When cubic Y2O3 (Ia-3, No. 206) is calculated with HSE, the wavenumber of the lowest-lying optical phonon at the Brillouin zone centre (negative if imaginary) is 113.2 cm^-1.

When orthorhombic Y2ScRh3Ni3In3 (Imm2, No. 44) (biaxial ε_∥ = +1%, (010) plane) is calculated with PET-OMAD-S (machine-learned potential), the wavenumber of the lowest-lying optical phonon at the Brillouin zone centre (negative if imaginary) is 56.37 cm^-1.

We ran MACE-MPA-0 (machine-learned potential) on trigonal TaSi2C3 (P3m1, No. 156) (-1% uniaxial deformation along [0001]) and found that its wavenumber of the lowest-lying optical phonon at the Brillouin zone centre (negative if imaginary) is 112.8 cm^-1.

We ran r²SCAN on GaAl3AsSb3 (P3m1) and found that its wavenumber of the lowest-lying optical phonon at the Brillouin zone centre (negative if imaginary) is 44.54 cm^-1.

Measurements on AgGa5Te8 (I41/a) find a thermal conductivity of 0.54 W/(m K) (polycrystal, 295 K, laser flash). When tetragonal AgGa5Te8 (P-42m, No. 111) is calculated with r²SCAN, the wavenumber of the lowest-lying optical phonon at the Brillouin zone centre (negative if imaginary) is 34.30 cm^-1, the mean κ_lat (T = 300 K) is 2.836 W m-1 K-1 and the phonon thermal conductivity κ_ph in the plane normal to c at 300 K is 3.517 W m-1 K-1.

When orthorhombic Hf3BN2 (Immm, No. 71) (biaxial ε_∥ = -0.75%, (001) plane) is calculated with CHGNet 0.3.0 (machine-learned potential), the wavenumber of the lowest-lying optical phonon at the Brillouin zone centre (negative if imaginary) is 98.74 cm^-1.

We ran r²SCAN on In6AlN7 (I-4m2) and found that its wavenumber of the lowest-lying optical phonon at the Brillouin zone centre (negative if imaginary) is 64.28 cm^-1, its mean κ_lat (T = 300 K) is 58.66 W m-1 K-1, its phonon thermal conductivity κ_ph in the plane normal to c at 300 K is 69.72 W m-1 K-1 and its κ_l,avg (300 K, no isotope scattering) is 59.11 W m-1 K-1.

We ran r²SCAN on SrZrF6 (Fm-3m) and found that its wavenumber of the lowest-lying optical phonon at the Brillouin zone centre (negative if imaginary) is 21.20 cm^-1, its average ε_∞ is 1.840, its mean long-wavelength refractive index is 1.356 and its linear birefringence (e-ray index minus o-ray index) is 0.000.

We ran EAM (force field) on tetragonal ZrPd (P4/nmm, No. 129) (remark: doubtful: it relaxed to a cell whose proportions differ from the given one's by over 8%) and found that its wavenumber of the lowest-lying optical phonon at the Brillouin zone centre (negative if imaginary) is 120.5 cm^-1.

When SrRu2GeAs (I4mm) (+1% biaxial strain in the (001) plane) is calculated with HSE, the wavenumber of the lowest-lying optical phonon at the Brillouin zone centre (negative if imaginary) is 116.0 cm^-1.

When Li3Sc3Ag3Al2Ga (Imm2) (-1% biaxial strain in the (001) plane) is calculated with r²SCAN, the wavenumber of the lowest-lying optical phonon at the Brillouin zone centre (negative if imaginary) is 77.32 cm^-1.

We ran GGA-PBEsol on Rb2TiCl4Br2 (I4/mmm) and found that its wavenumber of the lowest-lying optical phonon at the Brillouin zone centre (negative if imaginary) is 19.60 cm^-1, its average ε_∞ is 3.698 and its mean long-wavelength refractive index is 1.923.

We ran MACE-MPA-0 (machine-learned potential) on tetragonal Hf4TaW3Si4 (I-42m, No. 121) (biaxial ε_∥ = -0.75%, (001) plane) and found that its wavenumber of the lowest-lying optical phonon at the Brillouin zone centre (negative if imaginary) is -64.09 cm^-1.

We ran rVV10 on trigonal ordered PtSe1.5Te0.5 (P3m1, No. 156) (pressurized to 1 GPa) and found that its wavenumber of the lowest-lying optical phonon at the Brillouin zone centre (negative if imaginary) is 37.34 cm^-1.

We ran GGA-PBEsol on rhombohedral InGaAl3N5 (R3m, No. 160) (biaxial ε_∥ = +3%, (0001) plane) and found that its wavenumber of the lowest-lying optical phonon at the Brillouin zone centre (negative if imaginary) is 75.56 cm^-1, its mean κ_lat (T = 300 K) is 56.41 W m-1 K-1, its phonon thermal conductivity κ_ph in the plane normal to c at 300 K is 73.29 W m-1 K-1 and its κ_l,avg (300 K, no isotope scattering) is 57.53 W m-1 K-1.

We ran r²SCAN on CrB-type NbB ((010) in-plane biaxial strain of +4.5%, no out-of-plane cell relaxation) and found that its wavenumber of the lowest-lying optical phonon at the Brillouin zone centre (negative if imaginary) is 180.2 cm^-1.

When trigonal V2Re (P-3m1, No. 164) is calculated with GGA-PBEsol, the wavenumber of the lowest-lying optical phonon at the Brillouin zone centre (negative if imaginary) is 227.0 cm^-1, the phonon-limited basal-plane resistivity at 300 K is 5.895 μΩ cm, the c-axis resistivity due to electron-phonon scattering at 300 K is 4.970 μΩ cm, the dimensionless electron–phonon coupling λ_el-ph is 0.214 and the electron mean free path at 300 K is 15.49 nm.

When tetragonal Ga4NAs2Sb (I-42m, No. 121) is calculated with MACE-MPA-0 (machine-learned potential), the wavenumber of the lowest-lying optical phonon at the Brillouin zone centre (negative if imaginary) is 74.56 cm^-1.

When Fr2MgZnI6 (P-3m1) is calculated with GGA-PBEsol, the wavenumber of the lowest-lying optical phonon at the Brillouin zone centre (negative if imaginary) is 22.82 cm^-1, the average ε_∞ is 4.206, the mean long-wavelength refractive index is 2.051 and the linear birefringence (e-ray index minus o-ray index) is 0.025.

When CaCoCu2O4 (P4/mmm) is calculated with CHGNet 0.3.0 (machine-learned potential), the wavenumber of the lowest-lying optical phonon at the Brillouin zone centre (negative if imaginary) is -116.4 cm^-1.

We ran DFT-LDA on trigonal InSnSe3 (P-31m, No. 162) and found that its wavenumber of the lowest-lying optical phonon at the Brillouin zone centre (negative if imaginary) is 40.49 cm^-1.

We ran PET-OMat-S (machine-learned potential) on HfPd6Zn (P4/mmm) and found that its wavenumber of the lowest-lying optical phonon at the Brillouin zone centre (negative if imaginary) is 92.58 cm^-1.

We ran PET-OMat-S (machine-learned potential) on hexagonal MgRh5 (P-62m, No. 189) and found that its wavenumber of the lowest-lying optical phonon at the Brillouin zone centre (negative if imaginary) is 139.4 cm^-1.

When triclinic BiSb3P4Te4 (P1, No. 1) is calculated with rVV10, the wavenumber of the lowest-lying optical phonon at the Brillouin zone centre (negative if imaginary) is 23.13 cm^-1.

We ran GGA-PBEsol on orthorhombic TiZr2Pt (Ama2, No. 40) and found that its wavenumber of the lowest-lying optical phonon at the Brillouin zone centre (negative if imaginary) is 97.21 cm^-1, its dimensionless electron–phonon coupling λ_el-ph is 0.809 and its electron mean free path at 300 K is 1.883 nm.

We ran SevenNet-l3i5 (machine-learned potential) on CsRb2TeF (P4/mmm) and found that its wavenumber of the lowest-lying optical phonon at the Brillouin zone centre (negative if imaginary) is 12.29 cm^-1.

When Er3InN (Pm-3m) is calculated with MACE-MPA-0 (machine-learned potential), the wavenumber of the lowest-lying optical phonon at the Brillouin zone centre (negative if imaginary) is 87.63 cm^-1.

When rhombohedral Ti2GaO (R3m, No. 160) is calculated with MACE-MPA-0 (machine-learned potential), the wavenumber of the lowest-lying optical phonon at the Brillouin zone centre (negative if imaginary) is 104.8 cm^-1.

When tetragonal ZnAl2Se4 (I-42m, No. 121) (biaxial ε_∥ = +2%, (110) plane) is calculated with HSE, the wavenumber of the lowest-lying optical phonon at the Brillouin zone centre (negative if imaginary) is 90.89 cm^-1.

We ran GAM on stannite-type Cu2ZnSnSe4 and found that its wavenumber of the lowest-lying optical phonon at the Brillouin zone centre (negative if imaginary) is 52.45 cm^-1.

We ran rVV10 on γ-InSe (under +3.38% shear between [1-100] and [11-20]) and found that its wavenumber of the lowest-lying optical phonon at the Brillouin zone centre (negative if imaginary) is 37.33 cm^-1.

When hexagonal PtCu2Sn2 (P-6m2, No. 187) is calculated with PET-MAD-S 1.6 (machine-learned potential), the wavenumber of the lowest-lying optical phonon at the Brillouin zone centre (negative if imaginary) is 41.68 cm^-1.